First-principles data

## monoclinic KLiO2Zn (C2/m, #12)
r2SCAN results
highest hole effective mass in any crystal direction: 27.6 m₀
vertical energy spacing from the valence band edge to the next band below: 0.06 eV
smallest splitting between the lowest and next conduction bands near the conduction band minimum: 2.48 eV
minimum VB1–VB2 splitting over states near the VBM: 0.00 eV
magnitude of the exchange splitting of the conduction band edge: 0.00 eV
magnitude of the exchange splitting of the valence band edge: 0.00 eV

## Tl3(HPO3)(OH) (R3)
r2SCAN+rVV10 results
enthalpy of formation: -1.26 eV/atom

## orthorhombic Ca5Mn2O8 (Immm, #71)
the learned potential PET-OMATPES, at its own relaxed structure and not DFT's results
MLIP-relaxed volume: 13.35 Å^3/atom
E_f (MLIP energies, MLIP-relaxed geometries): -2.812 eV/atom
machine-learned force field energy above the hull of competing phases at MLFF-optimised geometries: 67 meV/atom

## hexagonal germanium carbide (GeC) (P6_3/mmc, #194), sheet, 2L
LDA results
cleaving energy: 0.21 J m-2

## A15 Cr3Ge
PBEsol results
volume per atom: 11.6 Å^3/atom

## B2 nickel monoaluminide
EAM (force field) results
volume per atom: 13.3 Å^3/atom
experiment: volume = 11.96 Å³/atom (diffraction)

## Cu3Au-type Ir3Nb
PBEsol results
elastic constant C44: 269.8 GPa
unscreened plasma energy averaged over polarisation directions: 5.551 eV
ρ_0λ averaged over transport directions: 12.17 10⁻¹⁶ Ω m²
VRH Poisson's ratio: 0.236
polycrystalline P-wave velocity: 5.809 km s⁻¹
S-wave velocity of the polycrystalline material: 3.415 km s⁻¹

## tetragonal HPSrZn (P4/nmm, #129)
r2SCAN, harmonic results
ratio of the frequencies just above and just below the lowest phonon gap in r2SCAN (1 for a gapless spectrum): 1.26
highest phonon frequency calculated with r2SCAN: 1064 cm^-1
r2SCAN-calculated lowest optical vibrational frequency at Γ (minus sign for imaginary modes): 82 cm^-1
mean vibration frequency of strontium atoms with the r²SCAN meta-GGA: 116 cm^-1
one-dimensional root-mean-square displacement of strontium at 298 K from r2SCAN: 0.095 angstrom
one-dimensional root-mean-square displacement of strontium at 0 K from r2SCAN: 0.0431 angstrom

## monoclinic Bi4O5Se (P2/c, #13)
r2SCAN+D4 results
net magnetic moment μ: 0.00 μB per atom

## hexagonal CoGa2Hf6 (P-62m, #189)
r2SCAN results
enthalpy of formation: -0.39 eV/atom

## Y2BiPo (R-3m)
r2SCAN results
electrical resistivity of a square nanowire 8 nm wide at room temperature (r2SCAN): 55.3 μΩ cm

## orthorhombic BeGe3K2 (Imm2, #44)
r2SCAN+rVV10 results
ρ_calc: 3.34 g/cm3
decomposition energy ΔE_d (compound minus competing phases): 51 meV/atom
atomisation energy per atom: 3.13 eV/atom

## cubic K3SbTe4 (I-43m, #217)
HSE06 results
calculated band-gap energy: 1.01 eV

## tetragonal Al3Ru2 (I4/mmm, #139)
PBEsol results
remark: doubtful
electronic DOS in a window of about ±0.2 eV centered on the Fermi energy: 0.275 states/eV per atom

## KFeO2 (I-4)
r2SCAN+U results
volume per atom: 15.9 Å^3/atom
experiment: KFeO2 (Pbca): volume = 15.55 Å³/atom (diffraction)

## tetragonal GeRuTi (P4/nmm, #129)
r2SCAN results
lowest optical phonon frequency at Γ (imaginary shown as negative): 141.2 cm^-1

## tetragonal BiFMgSr (P4/nmm, #129)
HSE06 results
calculated band-gap energy: 1.35 eV

## LiAlW2O8 (P-4m2)
at 0 K, r2SCAN results
largest clamped electro-optic coefficient: 2.36 pm/V
constant-strain EO figure of merit n³r in the most favorable direction: 13.7 pm/V
maximum clamped n³r/ε (ε along the applied field): 2.02 pm/V

## Zr2VCN2 (P3m1)
r2SCAN results
electronic DOS in a window of about ±0.2 eV centered on the Fermi energy: 0.391 states/eV per atom
unscreened plasma energy averaged over polarisation directions: 4.154 eV
ω_p (basal plane): 4.514 eV
c-axis Drude plasma frequency: 3.318 eV
ρ_0λ averaged over transport directions: 12.69 10⁻¹⁶ Ω m²
ρλ perpendicular to the c-axis: 10.49 10⁻¹⁶ Ω m²

## tetragonal FeMn2Ni (P4mm, #99)
r2SCAN results
enthalpy of formation: -0.09 eV/atom

## orthorhombic Fe2Si3Ta3 (Cmcm, #63)
r2SCAN results
remark: the magnetic order is undecided
maximum local magnetic moment: 0.72 μB
saturation magnetic polarisation J_s: 0.00 T
absolute spin polarisation at the Fermi level: 0.0 %
energy of the lowest non-ferromagnetic order relative to the ferromagnetic state: 0.0 meV per magnetic atom

## trigonal Au2Ba2PbSr (P-3m1, #164)
PBE results
net magnetic moment μ: 0.00 μB per atom

## monoclinic lanthanum aluminium oxide (LaAlO3) (P2_1/m, #11)
PBEsol results
static dielectric constant κ: 14.8
experiment: LaAlO3 (phase not stated): static permittivity = 25.1

## TiSiO4 (I-4m2), -1.2% uniaxial strain along [110]
PBEsol results
strain energy per atom: 1.130 meV/atom
axial stress under uniaxial loading (tensile positive): -2.814 GPa

## Pd (Fm-3m), at 8 GPa
WC results
electronic DOS in a window of about ±0.2 eV centered on the Fermi energy: 2.048 states/eV per atom
average band velocity magnitude at E_F: 3.098 10⁵ m/s
unscreened plasma energy averaged over polarisation directions: 7.743 eV
ρ_0λ averaged over transport directions: 3.936 10⁻¹⁶ Ω m²
experiment: Pd (Fm-3m) at ambient pressure: plasma energy = 6.5 eV (crystalline, Drude range up to 0.16 eV, damping 0.16 eV, optical)

## RbBrO3 (R3m)
r2SCAN results
ρ_calc: 3.94 g/cm3
atomisation energy per atom: 2.80 eV/atom

## cubic caesium calcium hydride (CsCaH3) (Pm-3m, #221)
PBE+D3(BJ) results
remark: doubtful
m_h* (harmonic average over directions): 0.876 m₀

## tetragonal thorium nitride chloride (ThNCl) (P4/nmm, #129)
r2SCAN, of the electrons alone, at long wavelengths results
optical birefringence: 0.179
refr. index: 2.346

## La3SbO4(OH) (R3m)
r2SCAN results
ρ_calc: 5.79 g/cm3
decomposition energy ΔE_d (compound minus competing phases): 21 meV/atom
atomisation energy per atom: 6.02 eV/atom

## pyrargyrite (silver orthothioantimonite)
r2SCAN results
net magnetic moment μ: 0.00 μB per atom

## tetragonal Ca2CuLiSb4 (P-4m2, #115)
r2SCAN+rVV10, for the best-conducting or the mean polarisation results
lowest plasmon excitation energy (polarization-averaged or polarized along the best-conducting direction): 2.72 eV

## L12 Ni3Ge (Pm-3m), at 4 GPa
r2SCAN results
lowest optical phonon frequency at Γ (imaginary shown as negative): 177.9 cm^-1